{"formula": "ordered BSe0.5S0.5", "sg": "R-3m", "xc": "a learned potential, quasi-harmonic to first order, on a structure that the potential relaxed and DFT didn't", "α_L (directional avg., 300 K, ML potential) [10⁻⁶/K]": 5.6, "average coefficient of linear thermal expansion between 300 and 1000 K from a machine-learned interatomic potential [10⁻⁶/K]": 6.9, "thermodynamic Grüneisen parameter at 300 K computed with a machine-learned interatomic potential": 0.27, "thermal pressure coefficient at 300 K from a machine-learning potential [MPa/K]": 0.49, "MLIP-predicted coefficient of thermal expansion α_a at 300 K [10⁻⁶/K]": 4.9, "b-axis CTE at 300 K (ML potential) [10⁻⁶/K]": 4.9}
{"formula": "GaSb with 10^20.15 zinc dopant atoms per cubic centimetre, synthesized at 700 °C with the anion share set to 1", "xc": "VASP (PBEsol)", "log10 of the p-type carrier density in 1/cm³": 20.15, "E_A − E_V [eV]": 0.0105, "dopant chemical potential relative to saturation [eV]": -0.513}
{"formula": "rocksalt columbium carbide", "case": "at a pressure of 2 GPa", "xc": "PET-OMAD-S (machine-learned potential)", "average volume per atom [Å^3/atom]": 10.9, "experimental value": "NbC (Fm-3m) at ambient pressure: volume 11.16 Å³/atom (diffraction)"}
{"formula": "(110) ThGa surface", "sg": "Pnma", "xc": "PBE", "work function Φ [eV]": 3.52}
{"formula": "La2BCN", "sg": "I4mm", "xc": "r2SCAN+rVV10", "average volume per atom [Å^3/atom]": 16.4}
{"formula": "ZrSn3Se8", "sg": "P-3m1", "case": "2D slab, 1 layer thick", "xc": "PBE+D3(BJ)", "energy of cleavage [J/m²]": 0.39}
{"formula": "barium diazenide", "sg": "I4/mmm", "xc": "r2SCAN+rVV10", "formation energy per atom [eV per atom]": -0.75, "experimental value": "BaN2 (C2/c): formation enthalpy -172 kJ/mol"}
{"formula": "Li2FeO3", "sg": "Cmc21", "xc": "r²SCAN", "calculated smallest direct band-gap energy E_g,dir [eV]": 0.78}